Simulation summary

GGA-PBEsol run on Cr5GeB2 [I4/mcm] finished: average volume per atom = 10.1 Å^3/atom
r²SCAN run on Nb₈Re [I4/mmm, #139], at 4 GPa finished: average volume per atom = 17.2 Å^3/atom
r²SCAN+SOC run on ordered Ti₅Zn₄In₀.₅Ga₀.₅ [I4/mmm, #139] finished: average volume per atom = 15.6 Å^3/atom
r²SCAN+rVV10 run on ilmenite-type CuVO₃ [R-3, #148] finished: average volume per atom = 9.8 Å^3/atom
r²SCAN+rVV10 run on B2 RhIn, +1% biaxial strain in the (110) plane finished: average volume per atom = 16.5 Å^3/atom [experimental value: unstrained RhIn (Pm-3m): volume 16.32 Å³/atom (diffraction)]
r²SCAN run on ScNi2Al5 [Immm] finished: average volume per atom = 15.5 Å^3/atom
r²SCAN run on Mg₃NbAu₄ [P4/mmm, #123] finished: average volume per atom = 17.4 Å^3/atom
HSE run on Na₂CuAs [Cmcm, #63] finished: average volume per atom = 21.2 Å^3/atom
r²SCAN run on FrRu(SO₄)₂ [C2/m, #12] finished: average volume per atom = 15.7 Å^3/atom
GGA-PBEsol run on Ba₂AgAuSb₂ [Pc, #7] finished: average volume per atom = 30.4 Å^3/atom
PET-OMat-S (machine-learned potential) run on AgAuZnSiTe4 [I-4] finished: average volume per atom = 30.6 Å^3/atom
vdW-DF-cx run on MnNiCl₆ [P-31m, #162] finished: average volume per atom = 21.0 Å^3/atom